r2SCAN+rVV10 run on triclinic CoSc2VN4 (P-1, no. 2) (remark: the magnetic order is undecided) finished: max. atomic moment = 1.93 Bohr magnetons, magnetization = 0.14 T, abs(P(E_F)) = 15 %, FM stabilisation energy against the most favourable competing order = -2 meV per magnetic atom
r2SCAN+U run on Gd2NiMnO6 double perovskite (remark: the magnetic order is undecided) finished: max. atomic moment = 6.86 Bohr magnetons, magnetization = 0.52 T, FM stabilisation energy against the most favourable competing order = -1 meV per magnetic atom [measured: saturation moment per atom = 1.89 μB (monoclinic double perovskite P21/n, ceramic, 2 K, SQUID-VSM isothermal magnetisation)]
r2SCAN+U run on FeZrO4 (C2/c) finished: max. atomic moment = 3.28 Bohr magnetons, magnetization = 0.00 T, FM stabilisation energy against the most favourable competing order = -10.7 meV per magnetic atom
r2SCAN+U run on rhombohedral Fe3RhO6 (R3, no. 146) finished: max. atomic moment = 3.90 Bohr magnetons, magnetization = 0.57 T, FM stabilisation energy against the most favourable competing order = -144 meV per magnetic atom